DFT results

La₄SiO₈ in Pnma, orthorhombic, chromium replacing lanthanum (CrLa), Wyckoff 4c, x = 0.01, y = 0.25, z = 0.01, in the chemical potential limit that most favors the defect
functional: r2SCAN with HSE06 band edges
ΔE_f(q = +3) with the Fermi energy at the VBM: -2.21 eV
ΔE_f(q = 0) with the Fermi energy at the VBM: 3.32 eV
ΔE_f(q = -1) with the Fermi energy at the VBM: 6.54 eV
ΔE_f(q = -2) with the Fermi energy at the VBM: 11.66 eV

C₈H₅NO in P2₁/c, monoclinic
functional: r2SCAN+rVV10
valence-band separation E_v1 − E_v2: 0.00 eV

MnSnO₃ in C2/c, monoclinic
functional: r2SCAN+U
computed VBM–CBM gap: 1.50 eV

Rh₂TaAl in I4/mmm, tetragonal
functional: DFT (r2SCAN)
zz component of the Rh electric-field-gradient tensor in its principal axis system: -4.11 ×10²¹ V/m²
electric field gradient asymmetry η at the rhodium nucleus: 0.00
zz component of the Ta electric-field-gradient tensor in its principal axis system: -1.72 ×10²¹ V/m²
electric field gradient asymmetry η at the tantalum nucleus: 0.00
absolute value of the nuclear quadrupole coupling constant of tantalum: 132 MHz
highest-frequency Ta NQR line: 28.2 MHz

YPt2B2C in I4/mmm
functional: DFT (r2SCAN)
density of states at the Fermi energy including spin-orbit interaction: 0.37 per eV per atom
binding energy per atom relative to free atoms (SOC included): 6.42 eV/atom

Sc₄Pd₉Al₂₄ in P1̄, triclinic
functional: DFT (r2SCAN)
average volume per atom: 16.4 Å^3/atom

CuGeAsS in Pmn2₁, orthorhombic, temperature: 300
functional: Boltzmann equation in the hybrid HSE06
average lattice thermal conductivity at 300 K from the Boltzmann transport equation (HSE06): 8.46 W/mK
phonon thermal conductivity κ_ph in the direction where it is lowest, from the Boltzmann equation with HSE06 at 300 K: 7.47 W/mK
lattice thermal conductivity anisotropy ratio κ_max/κ_min at 300 K (BTE, HSE06): 1.30
HSE06 average phonon linewidth-to-frequency ratio at 300 K: 2.0 %
proportion of lattice thermal conductivity due to interband phonon tunnelling at 300 K (Boltzmann transport, HSE06): 1.32 %

Bi2ZnO6 in P-31m
functional: DFT (r2SCAN)
energy above the hull (EAH): 162 meV/atom
atomisation energy per atom: 3.50 eV/atom
ρ_calc: 8.36 g/cm^3
energy of formation including the spin-orbit interaction: -0.837 eV/atom

HfTiB4 in P6/mmm, dilute Cu solute
functional: DFT (r2SCAN)
solution energy of Cu: 1.45 eV
enthalpy of solution of Cu at saturation: 1.49 eV
V(cell with one Cu solute) − V(pristine cell): 9.1 Å3
excess of the dissolution enthalpy at saturation over its element-referenced value: 0.04 eV

Cs₂SiS₃ in C2/m, monoclinic, conduction-band electrons
functional: HSE06+SOC
highest power factor normalised by the relaxation time at 300 K: 5.9 ×10¹⁰ W/(m K² s)
highest power factor normalised by the relaxation time at 600 K: 12 ×10¹⁰ W/(m K² s)
highest power factor normalised by the relaxation time at 900 K: 15 ×10¹⁰ W/(m K² s)

C₆H₁₀N₁₈O₂ in P1̄, triclinic
functional: r2SCAN+rVV10
m_e* (4° from [110]): 6.8 mₑ
m_e* (15° from [11̄0]): 11 mₑ

Ba(SCN)Cl in P2₁/m, monoclinic
functional: DFT (r2SCAN)
average second-order on-site IFC of Ba atoms: 68 N/m
average second-order on-site IFC of C atoms: 757 N/m
average second-order on-site IFC of N atoms: 585 N/m
average second-order on-site IFC of S atoms: 221 N/m
average second-order on-site IFC of Cl atoms: 43 N/m

Sc₂Al₃Ge in R3̄m, rhombohedral
functional: DFT (r2SCAN)
absolute value of the nuclear quadrupole coupling constant of aluminum: 6.55 MHz
highest-frequency Al NQR line: 1.89 MHz
zz component of the Ge electric-field-gradient tensor in its principal axis system: 0.07 ×10²¹ V/m²
electric field gradient asymmetry η at the germanium nucleus: 0.00
absolute value of the nuclear quadrupole coupling constant of germanium: 0.351 MHz
highest-frequency Ge NQR line: 0.058 MHz

Fe₄Rh₅Ir₄ in I4/m, tetragonal
functional: DFT (r2SCAN)
magnitude of m_s(Fe) with SOC: 3.25 Bohr magnetons
magnitude of m_s(Ir) with SOC: 0.17 Bohr magnetons

amorphous Hf0.8Si0.2O2 on Si
functional: r2SCAN with hybrid band edges
remark: a learned potential made the glass; this method failed its lab check
electron tunneling barrier: 1.78 eV
hole tunneling barrier: 3.702 eV

amorphous Si₁₈B₅₉N₁₂H₁₁ (mass density 2.339 g cm⁻³)
functional: r2SCAN+rVV10
remark: a learned potential made the glass
Young's modulus (Y): 219.632 GPa
mean coordination number (MCN): 4.883
average bond length d_avg: 1.826 Å
ΔE_form: -0.044 eV/atom
p: -0.698 GPa

ScTi₂Co₃ in P4/mmm, tetragonal
functional: r2SCAN+rVV10
incompressibility: 145 GPa

Rb2ReBr4F2 in C2/m
functional: r2SCAN+rVV10
zz component of the F electric-field-gradient tensor in its principal axis system: 10.5 ×10²¹ V/m²
electric field gradient asymmetry η at the fluorine nucleus: 0.04

Li2AgF6 in P42/mnm
functional: PBE0
formation energy: -1.79 eV/atom

SmSF in P4/nmm, tetragonal
functional: DFT (r2SCAN)
average second-order on-site IFC of Sm atoms: 159 N/m
average second-order on-site IFC of S atoms: 124 N/m
average second-order on-site IFC of F atoms: 86 N/m

Pt9InAl2 in P4/mmm
functional: DFT (r2SCAN)
absolute value of the nuclear quadrupole coupling constant of aluminum: 0.742 MHz
highest-frequency Al NQR line: 0.223 MHz

Cd₃HgS₂Te₂ in Pm, monoclinic
functional: MACE-MPA-0 (machine-learned potential)
remark: without LO-TO splitting
highest Γ-point phonon frequency: 229 cm^-1

Y₃RuGe₂ in Pnma, orthorhombic
functional: DFT (r2SCAN)
incompressibility: 80 GPa

SrZrSi₃O₉ in P6̄c2, hexagonal
functional: DFT (r2SCAN)
zz component of the Sr electric-field-gradient tensor in its principal axis system: 6.68 ×10²¹ V/m²
electric field gradient asymmetry η at the strontium nucleus: 0.00
absolute value of the nuclear quadrupole coupling constant of strontium: 49.3 MHz
highest-frequency Sr NQR line: 8.21 MHz
zz component of the Zr electric-field-gradient tensor in its principal axis system: 0.82 ×10²¹ V/m²
electric field gradient asymmetry η at the zirconium nucleus: 0.00

Al₆As₅Sb in C222, orthorhombic, 2 GPa
functional: B3LYP
computed direct band gap: 2.382 eV

Al₄CON₂ in I4̄2m, tetragonal, (102) surface plane, Al₄CON₂ termination above Al₄CON₂, from the bulk band edges
functional: hybrid DFT (HSE06)
surface electron affinity χ: 3.04 eV

MoIrZn2 in P4mm
functional: DFT (r2SCAN)
real part of the dielectric function at 633 nm: 18
imaginary part of the dielectric function at 633 nm: 27

BaCoO₃ in C2, monoclinic
functional: r2SCAN+U
T_C: 30 K
T_MFA: 65 K
paramagnetic Curie temperature θ_p: 15 K
total magnon bandwidth W_mag: 70 meV
spin-wave exchange stiffness D: 124 meV Å²
A_ex: 0.26 pJ/m

CmRhIr in Imma, orthorhombic
functional: DFT (r2SCAN)
bandgap calculated with spin–orbit coupling (SOC): 0.00 eV

Ni₂TeSe in Amm2, orthorhombic
functional: DFT (r2SCAN)
n(Ni 3d) per atom summed over filled states: 8.9
normalized first moment of the occupied Ni 3d projected density of states about E_F: -1.83 eV
n(Te 5s) per atom summed over filled states: 1.8
normalized first moment of the occupied Te 5s projected density of states about E_F: -12.09 eV
n(Te 5p) per atom summed over filled states: 4.2
normalized first moment of the occupied Te 5p projected density of states about E_F: -4.08 eV

Pd₅Ag₂Au₂ in P1̄, triclinic
functional: DFT (r2SCAN)
real part of the dielectric function at 633 nm: -7.3
imaginary part of the dielectric function at 633 nm: 18

TiMn₂ Laves phase
functional: vdW-DF3-opt2
lattice parameter a: 4.691 Å
cell parameter along the c axis: 7.761 Å
observed: a = 4.833, c = 7.938 Å (diffraction)